Ti2PdSb3 (space group P-4m2), on the lattice of Hf2PdSb3
functional: DFT-r2SCAN
lowest optical phonon frequency at Γ (imaginary shown as negative): 45.87 cm⁻¹

RaCO<sub>3</sub> (space group No. 62)
functional: DFT-HSE06
theoretical min. direct gap: 6.23 eV
theoretical band gap with SOC: 6.23 eV
theoretical SOC-corrected minimum direct gap: 6.23 eV

K<sub>3</sub>MgPu<sub>2</sub>O<sub>9</sub> (space group No. 8)
functional: r2SCAN+U
spin splitting between the valence band edges: 0.61 eV
width of the fully spin-polarized energy window above the CBM: 0.17 eV

SnBi<sub>2</sub>Te<sub>4</sub> (space group No. 166)
functional: r2SCAN+rVV10
remark: without LO-TO splitting
highest-frequency Γ mode without LO–TO splitting: 144 cm⁻¹
experimental value: highest zone-centre phonon 131 cm⁻¹ (single crystal, Raman at 514 nm)

Co2HfSi (space group Fm-3m)
functional: DFT-r2SCAN
interband imaginary permittivity ε″ at 3 eV: 16
interband imaginary permittivity ε″ at 5 eV: 18

CeCl₂F₄ (space group P2/m)
functional: DFT-HSE06
theoretical band-gap energy: 0.50 eV

Be<sub>4</sub>Po<sub>3</sub>Se (space group No. 31)
functional: HSE06+D3
theoretical min. direct gap: 2.59 eV
theoretical band gap with SOC: 1.88 eV
crystallographic density D<sub>x</sub>: 7.14 g/cm3

Mo<sub>2</sub>WSi<sub>6</sub> (space group No. 21)
functional: PET-MAD-S 1.6 (machine-learned potential)
remark: without LO-TO splitting
highest-frequency Γ mode without LO–TO splitting: 417 cm⁻¹

Pd6SnSb2 (space group P-62m)
functional: DFT-r2SCAN
formation energy: -0.46 eV/atom

PdNiIn<sub>2</sub>Bi (space group No. 156)
functional: MACE-MPA-0 (machine-learned potential)
Hill shear modulus: 24.45 GPa
modulus of elasticity (Hill average): 66.16 GPa
C<sub>11</sub>: 110.5 GPa
C<sub>12</sub>: 63.92 GPa
C<sub>13</sub>: 58.22 GPa
C<sub>33</sub>: 96.08 GPa

ScMn<sub>4</sub>B<sub>4</sub> (space group No. 86)
functional: DFT-r2SCAN
net magnetization: 0.56 μ_B/atom

MnFeNi<sub>6</sub> (space group No. 123)
functional: PET-OMat-S (machine-learned potential)
formation energy: -0.11 eV/atom